First-principles data

AgAuAl2Te4 in I-4, #82 | r2SCAN | formation energy per atom -0.39 eV/atom
RbO3I in R3m, #160 | revPBE+D3(BJ) | average volume per atom 19.4 Å³/atom; vs experimental value: RbO3I (Pm-3m): volume 18.47 Å³/atom (diffraction)